Calculated properties

WO3 in Pbcn; r2SCAN meta-GGA; average volume per atom 13.5 A^3/atom; vs experimental value: WO3 (P21/c): volume 13.24 Å³/atom (diffraction)
Zr2TcRu in Fm-3m; r2SCAN meta-GGA; average volume per atom 17.4 A^3/atom
tetragonal intermetallic DyCuZnGa2 in I4mm, no. 107; DFT (PBEsol); average volume per atom 17.0 A^3/atom
monoclinic NbAs2 (niobium diarsenide) in C2/m, no. 12, -1% biaxial strain in the (100) plane; r2SCAN meta-GGA; average volume per atom 17.9 A^3/atom; vs experimental value: unstrained NbAs2 (C2/m): volume 18.01 Å³/atom (295 K, diffraction)
orthorhombic Cu2C3N3H3I2 in Cmc21, no. 36; r2SCAN meta-GGA; average volume per atom 16.0 A^3/atom; vs experimental value: volume 15.79 Å³/atom (150 K, diffraction)
triclinic VO2F (vanadium dioxide fluoride) in P1, no. 1; r2SCAN meta-GGA; average volume per atom 12.2 A^3/atom
orthorhombic Ti5As2 (titanium arsenide) in Pmc21, no. 26; r2SCAN+rVV10; average volume per atom 16.0 A^3/atom
foordite tin niobate; vdW-DF3-opt2; average volume per atom 13.0 A^3/atom; vs experimental value: volume 12.87 Å³/atom (diffraction)
HgSnBi2 in R-3m; DFT (PBEsol); average volume per atom 29.4 A^3/atom
monoclinic intermetallic Co2Al5 in C2/m, no. 12; DFT (PBEsol); average volume per atom 13.0 A^3/atom; vs experimental value: Co2Al5 (P63/mmc): volume 13.67 Å³/atom (diffraction)
orthorhombic Ba8Sr23RuO32 (barium strontium ruthenium oxide) in Pmmm, no. 47; r2SCAN meta-GGA; average volume per atom 18.2 A^3/atom
W2Mo2Se3Te5 in P3m1, -4.5% biaxial strain in the (0001) plane; rev-vdW-DF2; average volume per atom 21.9 A^3/atom
monoclinic TiTa2O7 (titanium tantalum oxide) in C2/c, no. 15; r2SCAN+rVV10; average volume per atom 11.3 A^3/atom
C-type lutetium sesquioxide; r2SCAN meta-GGA; average volume per atom 13.9 A^3/atom; vs experimental value: volume 14.04 Å³/atom (diffraction)
orthorhombic intermetallic Y2ScRu2 in Immm, no. 71; r2SCAN meta-GGA; average volume per atom 21.5 A^3/atom
RuSi64 in P-43m; r2SCAN meta-GGA; average volume per atom 19.9 A^3/atom
rhombohedral intermetallic Co3Ni2AgIn2 in R3m, no. 160; DFT (PBEsol); average volume per atom 13.5 A^3/atom
monoclinic AgBiTe (silver bismuth telluride) in C2/c, no. 15; HSE06 hybrid DFT; average volume per atom 30.7 A^3/atom
Ce2Ta3Nb3S12 in R32; r2SCAN meta-GGA; average volume per atom 21.2 A^3/atom
trigonal Sn3Pb2Si3 (tin lead silicide) in P3m1, no. 156, +1% biaxial strain in the (10-10) plane; PBEsol+D3(BJ) (remark: doubtful: the k-mesh, or the interpolation on it, may be too coarse); average volume per atom 29.9 A^3/atom
orthorhombic SrCaAl4O8 (strontium calcium aluminum oxide) in Imm2, no. 44; r2SCAN meta-GGA; average volume per atom 12.7 A^3/atom
hexagonal intermetallic LuCd2 in P6/mmm, no. 191; PET-OMAD-S (machine-learned potential); average volume per atom 22.4 A^3/atom
orthorhombic LiAgSe (lithium silver selenide) in Cmme, no. 67; PET-OMat-S+D3(BJ) (machine-learned potential); average volume per atom 20.6 A^3/atom
Sr2CaSnS4 in P2/m; r2SCAN+rVV10; average volume per atom 25.6 A^3/atom